DFT results

Calculations on monoclinic Sr2PtZn2 [#12] with DFT-r2SCAN yield an energy of formation of -0.55 eV/atom.
With PBEsol+SOC, we obtain for tetragonal LaPt2Zn2 [#139] an electron phonon coupling lambda of 0.50, a three lowest branches share of lambda of 59 %, a superconducting temperature of 0.40 K, a superconducting temperature anisotropic of 0.44 K, a superconducting temperature by McMillan's formula of 0.51 K and a superconducting temperature by Allen and Dynes formula of 0.52 K.
Calculations on orthorhombic ordered Mg0.4Zn0.6Se0.2S0.2Te0.6 [#20] with DFT-r2SCAN yield a density of 4.516 g/cm³, a mean distance to the nearest neighbour of 2.563 Å, a lattice constant a of 6.003 Å, a lattice constant b of 30.14 Å, a lattice constant c of 6.004 Å and a mean distance from the Zn site to its 4 nearest neighbours of 2.517 Å.
With PBEsol+DMFT, we obtain for Zn4NiAu [P4/mmm] a largest lasting moment of a d shell in the paramagnet of 0.036 μB, a largest instantaneous moment of a d shell of 0.864 μB and a mass enhancement of the quasiparticles of 1.093.
Calculations on monoclinic Rb3YbF6 [#14] with DFT-r2SCAN yield a site moments (Yb) of 0.96 μB.
With r²SCAN with HSE06 band edges, we obtain for Sr on Cu's site in Sr2CuO2Br [R-3m] an emission width at 300 K (hole capture at charge 0) of 0.43 eV.
With DFT-r2SCAN, we obtain for pyrochlore Y2Ti2O7 [Fd-3m] an energy of formation of -3.65 eV/atom. Measurements on Y2Ti2O7 (Fd-3m) find a formation enthalpy of -3870 kJ/mol, or -3.65 eV/atom (powder, 298.15 K, oxide melt solution calorimetry).
With r²SCAN+D3(BJ)-ATM, we obtain for a nanosheet of rhombohedral YZnPS [#166] (2 layers) a cleavage energy of 0.24 J/m2.
With DFT-HSE06, we obtain for the (Ga_Ge–Al_Ge) defect complex in rutile germanium(IV) oxide [#136] a net spin moment (charge 0) of 2 μB, a net spin moment (charge -1) of 1 μB and a net spin moment (charge -2) of 0 μB.
With PBEsol+D3(BJ), we obtain for rhombohedral Cs4HgP2 [#166] a calculated smallest direct gap of 1.471 eV.
Calculations on amorphous Fe-B-Ge (25 at.% B and 11 at.% Ge, balance Fe) with DFT-r2SCAN (remark: a learned potential made the glass) yield a harmonic heat capacity (100 K) of 0.227 J/(g K), a harmonic heat capacity (150 K) of 0.324 J/(g K), a harmonic heat capacity (200 K) of 0.385 J/(g K), a harmonic heat capacity (250 K) of 0.425 J/(g K), a harmonic heat capacity (300 K) of 0.452 J/(g K) and a harmonic heat capacity (400 K) of 0.483 J/(g K).
Calculations on cubic PuSi3 [#221] with DFT-r2SCAN (remark: not the ground state) yield an energy of formation of -0.27 eV/atom.
Calculations on the P_Si defect in two-layer pseudowollastonite (monocalcium silicate) (site 4e at 0 0.84 0.25) with DFT-HSE06 yield a transition level above valence band (+1/-1) of 4.88 eV and a transition level below conduction band (+1/-1) of 1.66 eV.
With DFT (LDA), we obtain for Pb2SnSSe2 [Imm2] a calculated band gap of 0.00 eV.
Calculations on trigonal CaAlGe2 [#164] with DFT-r2SCAN yield an interband ε2 (3 eV) of 25 and an interband ε2 (5 eV) of 11.
With r²SCAN+D3(BJ)-ATM, we obtain for orthorhombic ordered In0.25Ga0.5Al0.25As [#25] (+2.4% biaxial strain in the (100) plane) a volume of 24.7 Å³/atom.
With r²SCAN+SOC, we obtain for monoclinic Rb2K3NaCl6 [#12] a valence spin splitting of 0.00 meV, a valence spin splitting coefficient α of 0.00 eV Å, a conduction spin splitting of 0.00 meV and a conduction spin splitting coefficient α of 0.00 eV Å.
Calculations on orthorhombic LaY7O12 [#24] with DFT-r2SCAN yield an elastic constant (C44) of 67.0 GPa, an elastic constant (C55) of 69.7 GPa and an elastic constant (C66) of 70.2 GPa.
With DFT-r2SCAN, we obtain for LiScOS [P21/c] a quadrupole coupling size (Sc) of 26.8 MHz, a highest NQR line (Sc) of 5.39 MHz, a field gradient Vzz (O) of -0.67 ×10²¹ V/m², a field gradient's asymmetry (O) of 0.91, a quadrupole coupling size (O) of 0.417 MHz and a highest NQR line (O) of 0.112 MHz.
With r²SCAN+SOC, we obtain for tetragonal YHfGe [#129] a density of states within about 0.4 eV of the Fermi level of 0.688 states/eV per atom.
Calculations on FrScSe2 [P63/mmc] with r²SCAN+D3(BJ) yield an energy of formation of -1.82 eV/atom.
With r²SCAN+SOC, we obtain for HfFe6Sn6 [P6/mmm] an orbital moments (spins along c, Fe) of 0.070 μB.
Calculations on triclinic Mn5ZnGa4 [#2] with DFT-r2SCAN yield a bulk modulus of 95 GPa.
With r²SCAN+rVV10, we obtain for monoclinic C18H10Br2N2O2S [#15] an energy of formation of -0.02 eV/atom.